Calculated properties

Cs4BaI6 (P4/mmm) | r2SCAN+rVV10, harmonic, at constant volume | molar heat capacity at constant volume at 298 K (harmonic, r²SCAN): 273 J/(mol K)
CaMg2Bi2 (#164) | PET-OMAD-S (machine-learned potential) | frequency of the lowest Γ-point optical mode (negative values denote imaginary frequencies): 57.94 cm-1 | mean coefficient of linear thermal expansion at T = 300 K: 18.40 ppm/°C | α⊥c(300 K): 14.06 ppm/°C | αc at 300 K: 27.07 ppm/°C | heat-capacity-weighted average of the mode Grüneisen parameters at 300 K: 1.458 | Cp at 300 K: 122.45 J/(mol K)
AgAlTe2 (I-42d) | PET-OMAD-S (machine-learned potential) | mean coefficient of linear thermal expansion at T = 300 K: 5.723 ppm/°C | heat-capacity-weighted average of the mode Grüneisen parameters at 300 K: 0.624 | Cp at 300 K: 94.72 J/(mol K) | entropy S at T = 298.15 K: 167.48 J/(mol K)
monoclinic Li2MnO3 | harmonic phonons (r2SCAN+U, with PBEsol+U's Born charges) | first phononic bandgap edge ratio f_upper/f_lower from r2SCAN+U (1 when there is no gap): 1 | zero-point vibrational energy (ZPVE) calculated with r2SCAN+U: 77.7 meV/atom | r2SCAN+U vibrational entropy S_vib at 298 K: 79.8 J/(mol K) | harmonic lattice specific heat at T = 298 K at the r²SCAN+U level: 106.8 J/(mol K)
rhombohedral Al4C3 (#166), at a pressure of 5 GPa | PET-OMAD-S (machine-learned potential) | frequency of the lowest Γ-point optical mode (negative values denote imaginary frequencies): 155.5 cm-1 | mean coefficient of linear thermal expansion at T = 300 K: 4.806 ppm/°C | α⊥c(300 K): 4.582 ppm/°C | αc at 300 K: 5.255 ppm/°C | heat-capacity-weighted average of the mode Grüneisen parameters at 300 K: 1.056 | Cp at 300 K: 115.36 J/(mol K) [experiment: Al4C3 (R-3m) at ambient pressure: heat capacity 116.8 J/(mol K) (powder, 298.15 K, adiabatic calorimetry)]
CaGaSnH (#156) | PBEsol | frequency of the lowest Γ-point optical mode (negative values denote imaginary frequencies): 132.6 cm-1 | mean coefficient of linear thermal expansion at T = 300 K: 17.16 ppm/°C | α⊥c(300 K): 14.75 ppm/°C | αc at 300 K: 21.97 ppm/°C | heat-capacity-weighted average of the mode Grüneisen parameters at 300 K: 1.304 | Cp at 300 K: 82.52 J/(mol K)
ordered Hf0.25Zr0.75C (#221) | PBEsol | mean coefficient of linear thermal expansion at T = 300 K: 5.426 ppm/°C | heat-capacity-weighted average of the mode Grüneisen parameters at 300 K: 1.587 | Cp at 300 K: 37.88 J/(mol K) | entropy S at T = 298.15 K: 34.22 J/(mol K)
NaRu3P3 (#139), element: Ru | PBEsol, harmonic | PBEsol first phonon gap edge ratio (upper/lower, 1 if gapless): 1.23 | E_ZPE from PBEsol phonons: 48.7 meV/atom | phonon entropy at 298 K calculated with the PBEsol functional: 166.6 J/(mol K) | PBEsol harmonic phonon heat capacity CV at 298 K: 150.5 J/(mol K) | PBEsol ruthenium phonon band center: 203 cm-1 | DFT-PBEsol per-axis ⟨u²⟩^(1/2) of Ru at T = 298 K: 0.065 Å
Sc3TiN4 (#221) | PET-OMAD-S (machine-learned potential) | mean coefficient of linear thermal expansion at T = 300 K: 7.421 ppm/°C | heat-capacity-weighted average of the mode Grüneisen parameters at 300 K: 1.810 | Cp at 300 K: 148.40 J/(mol K) | entropy S at T = 298.15 K: 114.00 J/(mol K)
BaMg2Ge2O7 (#63) | a learned potential, quasi-harmonic to first order, at constant pressure, on a structure that the potential relaxed and DFT didn't | heat capacity at constant pressure at 300 K by a learned potential: 220 J/(mol K)
rock-salt KCl (Fm-3m) | PBEsol | mean coefficient of linear thermal expansion at T = 300 K: 36.48 ppm/°C | heat-capacity-weighted average of the mode Grüneisen parameters at 300 K: 1.571 | Cp at 300 K: 51.02 J/(mol K) | entropy S at T = 298.15 K: 82.28 J/(mol K) [experiment: linear thermal expansion coefficient 36 10⁻⁶/K (sylvite), Grüneisen parameter 1.6 (298 K, thermal expansion), heat capacity 50.6 J/(mol K) (273 K), standard entropy 82.6 J/(mol K) (298.15 K, evaluated compilation)]
ordered AgTe0.25S1.75 (#146) | a learned potential, harmonic, at constant volume, on a structure that the potential relaxed and DFT didn't | lattice specific heat Cv at 298 K (harmonic phonons, ML potential): 69.0 J/(mol K)
SrGaSnH (P3m1) | PET-OMAD-S (machine-learned potential) | frequency of the lowest Γ-point optical mode (negative values denote imaginary frequencies): 106.8 cm-1 | mean coefficient of linear thermal expansion at T = 300 K: 17.86 ppm/°C | α⊥c(300 K): 14.10 ppm/°C | αc at 300 K: 25.37 ppm/°C | heat-capacity-weighted average of the mode Grüneisen parameters at 300 K: 1.319 | Cp at 300 K: 82.16 J/(mol K)
SnIrSe (#14), temperature: 300 | self-consistent phonons (a learned potential corrected by r2SCAN, on DFT's structure as the potential relaxed it when warm) | vibrational entropy at 300 K by SCPH in a potential corrected to r2SCAN: 100.8 J/(mol K) | dynamical stabilization temperature (SCPH, r2SCAN-corrected potential): 0.0 K | SCPH anharmonicity σ at T = 300 K excluding zero-point fluctuations (interatomic potential corrected to the r2SCAN level): 0.16
ordered In0.75Al0.25P (#115) | PBEsol | frequency of the lowest Γ-point optical mode (negative values denote imaginary frequencies): 57.81 cm-1 | mean coefficient of linear thermal expansion at T = 300 K: 4.103 ppm/°C | heat-capacity-weighted average of the mode Grüneisen parameters at 300 K: 0.573 | Cp at 300 K: 44.42 J/(mol K) | entropy S at T = 298.15 K: 58.98 J/(mol K)
Zr4RuOsSi4 (Cm) | PBEsol, quasi-harmonic to first order, at constant pressure, with the electrons' part, if any | isobaric heat capacity Cp at 300 K (PBEsol): 227 J/(mol K)